Simulation summary

* AgGa₅Se₈ (#111): r2SCAN+rVV10 rms atomic displacement of silver per Cartesian direction at 298 K 0.160 angstrom, rms atomic displacement of gallium per Cartesian direction at 298 K 0.106 angstrom, rms atomic displacement of selenium per Cartesian direction at 298 K 0.107 angstrom
* MoNi₂Pd (#47): r²SCAN perceptual lightness L* 85, a* (CIELAB colour) -1, CIELAB b* -3, chroma (C*_ab) 3
* Cd2Pb2SSe3 (P3m1): GGA-PBEsol conduction-band effective mass 0.26 m_0
* ordered Ga₁.₅Al₀.₅O₃ (#2): HSE calculated energy band gap 4.63 eV [observed: Ga1.5Al0.5O3 (alloy, monoclinic beta, C2/m): band gap 5.15 eV (film, XPS energy loss onset)]
* a-Si₃₃.₃₃O₆₆.₆₇, Ta_{Si}, average over sites: r²SCAN (remark: the same calculation in HSE06 failed its lab check; a learned potential made the glass) ε(+/0) − E_v 3.78 eV, ε(0/−) − E_v 5.15 eV
* CsKEu2Bi2 (P4mm): r2SCAN+rVV10 number of electrons in occupied 5p states per Cs atom 5.9, normalized first moment of the occupied Cs 5p projected density of states about the VBM -10.05 eV, number of electrons in occupied 3p states per K atom 6.0, normalized first moment of the occupied K 3p projected density of states about the VBM -15.83 eV, number of electrons in occupied 5d states per Eu atom 1.3, number of electrons in occupied 4f states per Eu atom 6.9
* CuScSb₂S₅ (#36): r2SCAN + SOC (remark: The undoped crystal's own electrons and holes change the coefficient by 10 μV/K or more up to 10¹⁸ per cm³ at 900 K, and the second set's often at heavier doping and lower temperature too. Those values hang on the gap, and on giving electrons and holes the same relaxation time. r2SCAN usually makes a gap too narrow. HSE06 gives these bands a gap of 1.53 eV) intrinsic conductivity per unit relaxation time (σ/τ) at T = 600 K 0.00049 ×10¹⁸ per Ω m s, intrinsic conductivity per unit relaxation time (σ/τ) at T = 900 K 0.020 ×10¹⁸ per Ω m s
* Ga₆P₂As₃Sb (#115): PET-OMAD-S+D3(BJ) (machine-learned potential) lowest optical phonon frequency at Γ (imaginary shown as negative) 45.51 cm⁻¹
* Ga₃Al₂AsSb₄ (#160): r²SCAN (remark: without LO-TO splitting) ω_max(Γ) 332 cm⁻¹
* Ti₆O (#162): HSE calculated energy band gap 0.00 eV
* Pb₂HoAl₃O₈ (#224): r²SCAN average Bader volume of Pb 24.8 Å^3, average Bader volume of Ho 13.5 Å^3, average Bader volume of Al 3.5 Å^3, average Bader volume of O 17.0 Å^3
* α-Al₂O₃, Oᵢ, under the most favorable growth conditions for the defect: r2SCAN with HSE06 band edges (remark: further charges may be stable) formation energy at the VBM for charge state +1 3.88 eV, formation energy at the VBM for charge state 0 5.12 eV, formation energy at the VBM for charge state -1 9.70 eV, formation energy at the VBM for charge state -2 13.76 eV
* Cs₂NaAuF₆ (#139): r²SCAN K/μ 1.83, P-wave velocity V_P 3.14 km/s, speed of sound (transverse waves) 1.77 km/s, average sound speed v_avg 1.96 km/s, Debye temp. 222 K, minimum lattice thermal conductivity 0.54 W/m·K
* Al4As2O9 (Pbam), electrons: HSE06 + SOC Seebeck coefficient at 600 K and a carrier concentration of 1e+18 cm⁻³ -560 uV/K, Seebeck coefficient at 600 K and a carrier concentration of 1e+19 cm⁻³ -363 uV/K, Seebeck coefficient at 600 K and a carrier concentration of 1e+20 cm⁻³ -178 uV/K, Seebeck coefficient at 600 K and a carrier concentration of 1e+21 cm⁻³ -54 uV/K
* BaGa₂O₄ (#40): r²SCAN effective electron mass in the c direction 0.36 m_0, electron mass parallel to the b-axis 0.41 m_0, m_e* along a 0.43 m_0
* LaIrO3 (Pnma), holes: HSE06 + SOC Seebeck coefficient at 300 K and a carrier concentration of 1e+18 cm⁻³ 595 uV/K, Seebeck coefficient at 300 K and a carrier concentration of 1e+19 cm⁻³ 398 uV/K, Seebeck coefficient at 300 K and a carrier concentration of 1e+20 cm⁻³ 209 uV/K, Seebeck coefficient at 300 K and a carrier concentration of 1e+21 cm⁻³ 73 uV/K
* BaGa₄O₇ (#31), Si_{Ga}, 4b site (0.12, 0.68, 0.5), under growth conditions most favorable to the defect: r2SCAN with HSE06 band edges defect formation energy at mid-gap -1.30 eV
* SnHg₄SeTe₄ (#44): r2SCAN+rVV10 atomic volume 35.3 Å3/atom
* Ba2CuPO (P21/m): r²SCAN E_above_hull 60 meV atom⁻¹, cohesive energy 4.41 eV/atom, density ρ 5.40 g cm⁻³
* TiMo₃Sn₂ (#164): r²SCAN calculated energy band gap 0.00 eV
* ordered ZnSe₀.₅S₀.₅ (#160): r²SCAN temperature derivative of the energy gap at 300 K -0.52 meV/K, ΔE_g(ZPR) -102 meV, total bandgap shift (zero-point + thermal) at 300 K -209 meV, change in band gap from 0 to 300 K -107 meV, average electronic dielectric constant 5.90
* CaCeN₂ (#166): HSE calculated energy band gap 2.47 eV
* ordered Ba₀.₂₅Sr₀.₇₅F₂ (#221), Hᵢ: DD-RSH-CAM ε(+/−) − E_v 8.43 eV, E_c − ε(+/−) 4.05 eV
* ordered SiTe₀.₅Se₁.₅ (#8): r2SCAN and r2SCAN+rVV10 static dielectric constant κ 6.5
* LaCrB4 (Pbam): r²SCAN DOS at E_F 0.051 per eV per atom
* B2 NpTe: r2SCAN+rVV10 number of electrons in occupied 6d states per Np atom 2.3, number of electrons in occupied 5f states per Np atom 4.2, neptunium 5f band centre (filled states only, Fermi level at zero) -1.28 eV, number of electrons in occupied 5s states per Te atom 1.6, tellurium 5s band centre (filled states only, Fermi level at zero) -12.06 eV, number of electrons in occupied 5p states per Te atom 4.2
* (010) Ba₃LaO₄ surface (#12), d_slab = 3.8 Å: r2SCAN+D3(BJ)-ATM γ_surf 0.61 J/m²
* WC-type MoP, isolated Sb solute atom: r²SCAN (remark: it replaces P; with a chemical potential of -1.42 eV for the replaced atom) heat of solution with respect to the pure elemental solute 1.58 eV
* double perovskite Sr₂ScSbO₆ (#14), 600 K: r²SCAN lattice thermal conductivity κ_L 2.0 W/m·K, κ_L (isotopically pure) 2.0 W/m·K, κ_lat (grain size 100 nm) 1.8 W/m·K, thermal diffusivity due to phonons 0.68 mm²/s, constant-volume volumetric heat capacity ρc_v 2.98 MJ/(m³ K), heat-capacity-weighted anharmonic linewidth (% of frequency) 5.6
* 6R-TaSe₂, +1% uniaxial strain parallel to [112̄0]: HSE06+D3(BJ) calculated energy band gap 0.00 eV [observed: unstrained TaSe2 (2H, P63/mmc): band gap 0 eV (a metal, no gap)]
* Sr2Sc2(B2O5)(BO3)2 (P-1), Sr on Sc's site, in the growth that favours it most: r2SCAN with HSE06 band edges (remark: further charges may be stable) defect formation energy at mid-gap 0.33 eV
* Na₂PdP₂O₇ (#15), Cl_{O}, frac. coords [0.19, 0.48, 0.39], Wyckoff symbol 8f: r2SCAN with HSE06 band edges (remark: further charges may be stable) full width at half maximum of the emission band at 300 K for hole capture at charge 0 0.67 eV